Simulation summary

compound & symmetry & system & functional & result & measured \\
\hline
CaGaSiH & P3m1 & -3% biaxial strain in the (0001) plane & PBEsol+D3 & calculated VBM–CBM gap 0.25 eV & - \\
rock-salt LaP & Fm-3m & at 2 GPa & rSCAN & average volume per atom 27.2 Å^3/atom & LaP (Fm-3m) at ambient pressure: volume 27.18 Å³/atom (diffraction) \\
CoCdH3 & Pm-3m & - & r²SCAN & largest site-resolved magnetic moment 1.15 μ_B; magnetization 0.00 T; min(E_non-FM) − E_FM -146 meV per magnetic atom & - \\
LaRu2P2 & I4/mmm & - & r²SCAN & average volume per atom 17.8 Å^3/atom & - \\
LiAu2Al & Fm-3m & - & r²SCAN & average volume per atom 15.2 Å^3/atom & - \\
Ga2AlP2As & I-4m2 & - & GGA-PBEsol & lowest optical phonon frequency at Γ (imaginary shown as negative) 80.62 cm-1; directionally averaged lattice thermal conductivity κ_L at 300 K 27.71 W/m-K; κ_ph(300 K) perpendicular to the c axis 31.03 W/m-K; orientation-averaged phonon thermal conductivity at 300 K for isotopically pure material 28.16 W/m-K; mean electronic dielectric constant ε_∞ 10.73; zero-frequency electronic refractive index (directional average) 3.276 & - \\
Ba4LaSbSe4 & P4/nmm & - & GGA-PBE & density 5.12 g/cm^3; formation energy with respect to competing phases 13 meV per atom; cohesion energy 4.40 eV atom⁻¹; density of states at the Fermi energy 0.01 per eV per atom & - \\
FeCoAs & P-62m & - & r²SCAN & magnetic moment 0.00 μB/atom & - \\
OsSi & Pm-3m & +1.5% shear strain between [110] and [001] & GGA-PBEsol & lowest optical phonon frequency at Γ (imaginary shown as negative) 230.1 cm-1 & - \\
Cs2LiGaF6 & P-3m1 & - & r²SCAN & density 4.47 g/cm^3; formation energy with respect to competing phases -23 meV per atom; cohesion energy 4.19 eV atom⁻¹ & - \\
ordered Hg0.25Mg0.75S0.75Se0.25 & P3m1 & - & GGA-PBEsol & ΔE_f -1.05 eV atom⁻¹ & - \\
CsCu2VS4 & Ama2 & - & GGA-PBE & calculated E_g (direct) 1.26 eV & - \\
Co3P & Pnma & - & r²SCAN & magnetic moment 0.88 μB/atom & - \\
Mg2Mn2Ni11In7 & C2/m & - & GGA-PBE & calculated E_g sampled on the k-grid (possibly larger than the full-zone gap, set to 0 when less than 0.1 eV) 0.00 eV & - \\
IrRu5 & P-6m2 & - & GGA-PBEsol & room-temperature resistivity 7.1 micro-ohm cm & - \\
RbWPN4 & P63 & - & HSE & calculated VBM–CBM gap 3.46 eV & - \\